Calculated properties

## Mg6PtIn (R-3m, rhombohedral)
DFT (r2SCAN) results
average QTAIM charge of Mg: 1.39 e
average QTAIM charge of Pt: -5.02 e
average QTAIM charge of In: -3.33 e

## non-crystalline As8Se65Te27
DFT (r2SCAN) results
remark: a learned potential made the glass
static relative permittivity ε_r: 15.183

## Zn2InSbO6 (R3, rhombohedral)
hybrid DFT (HSE06) results
computed lowest direct bandgap: 3.15 eV
mass per unit volume: 6.80 g/cm^3
formation energy ΔE_cp relative to the most competing phases: 23 meV per atom

## Sr4LaMn5O15 (C2/m, monoclinic)
r2SCAN+U results
effective mass m_n* for electrons 13° away from the a axis: 1.5 m_e
electron effective mass perpendicular to that direction: 0.14 m_e

## C16H13N3S2 (P21, monoclinic)
r2SCAN+rVV10 results
2p orbital population per C atom (occupied states): 2.8
centroid of the occupied C 2p PDOS (E_VBM = 0): -4.91 eV
1s orbital population per H atom (occupied states): 0.7
centroid of the occupied H 1s PDOS (E_VBM = 0): -5.76 eV
2p orbital population per N atom (occupied states): 3.6
centroid of the occupied N 2p PDOS (E_VBM = 0): -3.87 eV

## In2Po5 (C2/m, monoclinic)
r2SCAN+rVV10 results
5s orbital population per In atom (occupied states): 1.2
centroid of the occupied In 5s PDOS (E_VBM = 0): -5.40 eV
5p orbital population per In atom (occupied states): 1.7
centroid of the occupied In 5p PDOS (E_VBM = 0): -4.14 eV
6p orbital population per Po atom (occupied states): 4.1
centroid of the occupied Po 6p PDOS (E_VBM = 0): -2.24 eV

## HfAuAl (P-6m2, hexagonal)
r2SCAN-L results
formation energy: -0.51 eV/atom

## monoclinic HfO2 (P21/c, monoclinic), Al–La complex (Al_Hf–La_Hf)
hybrid DFT (HSE06) results
remark: the host may rearrange around Al_Hf–La_Hf(0)
E_b (Al_Hf[0] + La_Hf[0] → (Al_Hf–La_Hf)[0], energy released on pairing): 2.10 eV

## Rb2KNiF6 (I4/mmm, tetragonal)
r2SCAN+U results
DOS effective mass m_d* of the conduction band: 2.5 m_e
conduction-band effective DOS at room temperature: 1e+20 cm^-3
separation between the lowest conduction band and the next one of the same spin: 4.96 eV
opposite-spin CB edge relative to the overall CB minimum: 1.40 eV
m_h: 3.8 m_e
m*_DOS,h: 8.0 m_e

## BaLaFeO4 (I4mm, tetragonal)
DFT (PBEsol) results
remark: doubtful
lowest zone-centre optic mode frequency (negative when imaginary): 95.74 1/cm

## Pb4InSb3O13 (R3m)
DFT (r2SCAN) results
E_hull: 0.0 meV per atom
cohesive energy (E_coh): 4.34 eV/atom
mass per unit volume: 8.40 g/cm^3
energy of formation including the spin-orbit interaction: -1.504 eV/atom

## LiMnAl2 (Fm-3m, cubic)
DFT (r2SCAN) results
remark: the magnetic order is undecided
magnetic moment: 0.84 μB per atom

## non-crystalline Si36.36O45.45N18.18, substitutional Bi on the Si site (Bi_Si), mean over sites
hybrid DFT (HSE06) results
remark: this method failed its lab check in oxides; a learned potential made the glass; HSE06 spreads holes too much in silica; only 2 of 6 sites gave a value
U_eff = E(q+1) + E(q−1) − 2E(q) at q = 0: 0.50 eV
U_eff = E(q+1) + E(q−1) − 2E(q) at q = -1: 4.03 eV

## Na2SnTeS4 (I-4, tetragonal)
r2SCAN+rVV10 results
ab-plane effective electron mass: 0.51 m_e
m_e* along c: 2.1 m_e

## wurtzite MgTe
r2SCAN+rVV10 results
mean atomic volume: 33.4 A^3/atom
experiment: volume = 32.42 Å³/atom (diffraction)

## AgCu4Sn (F-43m, cubic)
DFT (LDA) results
lowest zone-centre optic mode frequency (negative when imaginary): 79.34 1/cm

## Ta3B2 (P4/mbm, tetragonal), substitutional W on the Ta site (W_Ta) (12-fold site), 1 in 18
r2SCAN+D3(BJ) results
substitution energy: -0.02 eV

## Sc4Pd2CuGa (R-3m, rhombohedral)
DFT (r2SCAN) results
V_zz(Pd): -0.62 ×10²¹ V/m²
η of the EFG at Pd: 0.00
absolute value of the nuclear quadrupole coupling constant of palladium: 9.95 MHz
highest pure quadrupole resonance frequency of palladium: 2.98 MHz
V_zz(Cu): 0.02 ×10²¹ V/m²
V_zz(Ga): -0.68 ×10²¹ V/m²

## ScCoSn (P4/nmm, tetragonal)
DFT (r2SCAN) results
ρ × λ (worst axis): 43.2 ×10⁻¹⁶ Ω m²

## Cu2HgSiSeS3 (Cm, monoclinic)
DFT (r2SCAN) results
mean atomic volume: 20.0 A^3/atom

## CeSI (Pbca, orthorhombic), at 600 K
r2SCAN+rVV10 results
lattice thermal conductivity along the a axis within a single 100 nm grain: 0.76 W m-1 K-1
lattice thermal conductivity along the b axis within a single 100 nm grain: 0.42 W m-1 K-1
lattice thermal conductivity κ_L of an individual 100 nm crystallite along the c axis: 0.81 W m-1 K-1

## Lu2MgS4 thiospinel
GW (G0W0@r2SCAN) results
computed band gap: 3.69 eV

## CdZrO3 (Pnma, orthorhombic)
MACE-MPA-0 (machine-learned potential) results
bulk modulus: 162 GPa

## Ti3TaIn2 (P-3m1, trigonal)
DFT (PBEsol) results
lowest zone-centre optic mode frequency (negative when imaginary): 95.88 1/cm
phonon-limited basal-plane resistivity at room temperature: 42.64 micro-ohm cm
phonon-limited electrical resistivity ρ_c at room temperature: 50.81 micro-ohm cm
λ: 0.271
average distance an electron travels between collisions at room temperature: 4.150 nm